Measured properties

[lab-measured] GaFe (R-3m, hexagonal axes, 78 atoms per cell, diffraction): unit cell volume = 1040 Å³
[lab-measured] PdF2 (rutile, P42/mnm, Z = 2): unit cell volume = 82 Å³
[lab-measured] Re (hcp (A3), P63/mmc, 2 atoms per cell, 293 K): unit cell volume = 29 Å³
[lab-measured] CsBe2BO3F2 (R32, hexagonal axes, Z = 3, single crystal): unit cell volume = 360 Å³
[lab-measured] ZnP4O11 (P21/c, 64 atoms per cell, diffraction): unit cell volume = 820 Å³
[lab-measured] Ce5Si3 (I4/mcm, Z = 4): unit cell volume = 857 Å³
[lab-measured] Cu4ClO6F (Pnma, Z = 4, 100 K, diffraction): unit cell volume = 703 Å³
[lab-measured] ZnFe2O4 (Fd-3m, Z = 8, polycrystal, XRD): unit cell volume = 604 Å³
[lab-measured] Mg3Cd (DO19, P63/mmc, 8 atoms per cell): unit cell volume = 172 Å³
[lab-measured] TmNi2B2C (I4/mmm, 12 atoms per cell, diffraction): unit cell volume = 130 Å³
[lab-measured] SnMgCu (CaF2 type, F-43m, Z = 4): unit cell volume = 245 Å³
[lab-measured] Ni (fcc, Fm-3m, 4 atoms per cell): unit cell volume = 43 Å³